Calculated properties

Crystal & Symmetry & Case & Functional & Remark & Result & lab value \\
\hline
AgTe$_{2}$Tm & #164 & - & r²SCAN+rVV10 & - & bulk over shear modulus 2.56; longitudinal sound speed 3.29 km/s; transverse sound speed 1.67 km/s; mean sound speed 1.87 km/s; Debye temperature 184 K; minimum lattice thermal conductivity 0.40 W/(m K) & AgTe2Tm (P-421m): longitudinal speed of sound = 2.81 km/s (polycrystal), transverse speed of sound = 1.625 km/s (polycrystal) \\
C$_{12}$H$_{38}$CuN$_{16}$O$_{12}$ & P$\bar{1}$, #2 & - & r²SCAN+rVV10 shifted to the HSE06 gap & - & refractive index at long wavelengths 1.68; electronic permittivity 2.83; refractive index at 589 nm 1.72; birefringence at long wavelengths 0.159; birefringence at 589 nm 0.182; Abbe number 26 & - \\
Sr$_2$Ga$_3$Si$_2$ & C2/m, #12 & - & r2SCAN & - & field gradient Vzz (Sr) -1.14 ×10²¹ V/m²; field gradient's asymmetry (Sr) 0.51; quadrupole coupling size (Sr) 8.43 MHz; highest NQR line (Sr) 1.37 MHz; field gradient Vzz (Si) 1.51 ×10²¹ V/m²; field gradient's asymmetry (Si) 0.08 & - \\
Ba$_2$Sr$_2$P$_2$O & I4/mmm, #139 & +2% equibiaxial strain in (001), other strain components zero & LDA & - & calculated smallest direct gap 0.584 eV & - \\
Lu$_4$Au$_3$Li & P4/mmm, #123 & - & HSE06 & - & bulk modulus 62 GPa & - \\
P-62m Pd2Si(0001) on P21/c XeF4(100) & - & - & r²SCAN+rVV10 & - & shortest distance across 1.63 Å & - \\
NaAgCdSe$_2$ & P3m1, #156 & - & HSE06 & - & volume 25 Å³ per atom & - \\
Ba2Pd3Au & R-3m & - & r2SCAN & - & field gradient Vzz (Ba) 1.25 ×10²¹ V/m²; field gradient's asymmetry (Ba) 0.00; quadrupole coupling size (Ba) 7.14 MHz; highest NQR line (Ba) 3.57 MHz; field gradient Vzz (Pd) -12.3 ×10²¹ V/m²; field gradient's asymmetry (Pd) 0.14 & - \\
Cs2TlIrI6 & Fm-3m & - & r²SCAN+rVV10 & - & formation energy -0.9 eV per atom & - \\
C$_8$H$_9$NOS & P$\bar{1}$, #2 & under 1.5 GPa & HISS & - & calculated smallest direct gap 4.931 eV; hole mass (harmonic mean over directions) 2.150 m_e & - \\
LiIr2SnGe2 & P63/mmc & - & r2SCAN & - & volume 16 Å³ per atom & - \\
Cu$_2$InGaO$_4$ & P$\bar{3}$m1, #164 & N$_\text{O}$, Wyckoff position 2d (1/3, 2/3, 0.42) & r²SCAN with HSE06 band edges & further charges may be stable & unpaired electrons (charge 0) 1; unpaired electrons (charge -1) 0.00 & - \\
Ta7Ir & I4/mmm & - & HSE06 & - & calculated band gap 0.0 eV & - \\
NiZnAs & Pmn21 & - & r2SCAN & - & volume 15 Å³ per atom & - \\
C26H36N4O8Zn & P-1 & - & r²SCAN+rVV10 & - & nearest neighbours (H–O) 0.98 Å; nearest neighbours (N–H) 1.02 Å; nearest neighbours (H–C) 1.08 Å; nearest neighbours (C–O) 1.26 Å; nearest neighbours (N–C) 1.33 Å; nearest neighbours (C–C) 1.39 Å & - \\
Pb$_3$GeO$_8$ & P2, #3 & -4.5% biaxial strain parallel to (001) & HSE06 & - & calculated smallest direct gap 0.776 eV & - \\
anhydrite (CaSO$_4$) & Cmcm, #63 & La$_\text{Ca}$ & HSE06 & - & transition level above valence band (+1/-1) 5.39 eV; transition level below conduction band (+1/-1) 2.70 eV; transition level above valence band (-1/-3) 6.22 eV; transition level below conduction band (-1/-3) 1.88 eV & - \\
IrGe$_2$ & Fm$\bar{3}$m, #225 & - & r²SCAN+rVV10 & - & shear modulus 24 GPa; Young's modulus 69 GPa & - \\
Hf$_2$IrPd & I4/mmm, #139 & - & PBEsol & - & volume 17 Å³ per atom & - \\
LaCe$_2$Rh$_2$Pd$_2$Si$_4$ & Immm, #71 & - & r2SCAN & - & states at the Fermi level 0.66 per eV per atom & - \\
Pb2Cu(OH)4Cl2 & P4mm & - & r²SCAN+rVV10 and HSE06 & - & electronic permittivity 3.63; ionic permittivity 9.67; refractive index 1.91; birefringence 0.116; reflectance below the gap 0.097; electronic polarisability 20.7 Å³ per formula unit & refractive index = 1.98 (diaboleite, single crystal) \\
VNiRh$_2$ & R$\bar{3}$m, #166 & - & PBEsol+DMFT at 600 K with a fixed double counting & - & magnetic ions' share of the states at the poorer edge of the gap by DMFT, taken as 0 if there is no gap or a wide band sets it 0.00 % & - \\
Ni$_6$V$_2$O$_9$ & P$\bar{3}$1c, #163 & - & PBE0 & - & volume 10 Å³ per atom & - \\
WNi$_2$ & Immm, #71 & (110) surface plane, film thickness 4.2 Å & PBEsol & - & work function 5.0 eV & - \\